Computed values

Calculations on Cr2FeCo9N3 (space group P-3m1) with MS-B86bl yield a magnetization M of 1.52 μB per atom.
Calculations on a (311)-oriented surface of Mn3Pt (space group Pm-3m) (5.4 Å thin film) with DFT-PBEsol (remark: doubtful) yield a magnetization M of 1.27 μB per atom.
Calculations on AlB4 (space group P6/mmm) with DFT (r2SCAN) yield a magnetization M of 0.00 μB per atom.
Calculations on Ba2AmS6 (space group P42/nmc) with r²SCAN+rVV10 yield a magnetization M of 0.56 μB per atom.
With r²SCAN+rVV10, we obtain for CsGdNiS3 (space group P21/m) a magnetization M of 0.00 μB per atom.
Calculations on ZnNiSb2O5 (space group P21/c) with r²SCAN+U+rVV10 yield a magnetization M of 0.00 μB per atom.
Calculations on FePbF6 (space group Fm-3m) with LDA+U yield a magnetization M of 0.53 μB per atom.
Calculations on a (100)-oriented surface of TaCo4Ga3 (space group I4/mmm) (4.1 Å thin film) with HISS yield a magnetization M of 0.73 μB per atom.
Calculations on SrPbTi2O6 (space group Amm2) with DFT (r2SCAN) yield a magnetization M of 0.00 μB per atom.
Calculations on FeCuZn (space group I4mm) with DFT (r2SCAN) yield a magnetization M of 0.91 μB per atom.
Calculations on GeIr2O6 (space group P2/c) with DFT (r2SCAN) yield a magnetization M of 0.00 μB per atom.
Calculations on Sr3V2O6 (space group P-1) with r²SCAN+U yield a magnetization M of 0.00 μB per atom.
Calculations on Y2SbTe2 (space group Ibam) with DFT (r2SCAN) yield a magnetization M of 0.00 μB per atom.
Calculations on Li2Sc2CO2 (space group R-3m) with DFT (r2SCAN) yield a magnetization M of 0.00 μB per atom.
With r²SCAN+U, we obtain for CaMoF5 (space group P21/c) a magnetization M of 0.43 μB per atom.
With r²SCAN+U, we obtain for double perovskite Ba2NiOsO6 a magnetization M of 0.40 μB per atom. Measurements on Ba2NiOsO6 (P-3m1) find a saturation moment per atom of 0.071 μB (powder, 5 K, SQUID isothermal magnetization).
Calculations on Rh3Fe (space group P63/mmc) with LDA (VWN) yield a magnetization M of 0.75 μB per atom.
With r²SCAN+rVV10, we obtain for EuGdSe2 (space group R-3m) a magnetization M of 0.04 μB per atom.
Calculations on V4Ga2N (space group I41/amd) with DFT (r2SCAN) yield a magnetization M of 0.34 μB per atom.
With DFT (r2SCAN), we obtain for Ca3MoO6 (space group R-3c) a magnetization M of 0.00 μB per atom.
With DFT (r2SCAN), we obtain for Ti3InO (space group Imma) a magnetization M of 0.00 μB per atom.
With DFT (r2SCAN), we obtain for Mg2Co5GeB2 (space group P4/mbm) a magnetization M of 0.00 μB per atom.
With DFT-PBEsol, we obtain for FeSi-type manganese monosilicide ((001)-plane biaxial strain: +2.25%, cell clamped out of plane) a magnetization M of 0.49 μB per atom. Measurements on unstrained MnSi (P213) find a saturation moment per atom of 0.2 μB (below Curie temperature).
Calculations on Hf3O5 (space group P21) with DFT (r2SCAN) (remark: the magnetic order is undecided) yield a magnetization M of 0.02 μB per atom.
Calculations on FeNiRhCu (space group F-43m) with DFT (r2SCAN) yield a magnetization M of 1.11 μB per atom.
With DFT (r2SCAN), we obtain for LiCrO3 (space group R3c) a magnetization M of 0.20 μB per atom.
Calculations on Hg3Sb2As4 (space group C2/c) with r²SCAN+rVV10 yield a magnetization M of 0.00 μB per atom.
With DFT (r2SCAN), we obtain for B2 RuGa (space group Pm-3m) a magnetization M of 0.00 μB per atom.
Calculations on WCo5NiAl (space group P4/mmm) with DFT (r2SCAN) yield a magnetization M of 0.00 μB per atom.
Calculations on Sc3NbCo4 (space group I4/mmm) with DFT (r2SCAN) yield a magnetization M of 0.29 μB per atom.
With DFT-PBEsol, we obtain for VNi8As2 (space group Immm) a magnetization M of 0.00 μB per atom.
Calculations on FePdS2 (space group P-6m2) (-3% [0001] uniaxial strain) with DFT-PBEsol (remark: doubtful) yield a magnetization M of 0.00 μB per atom.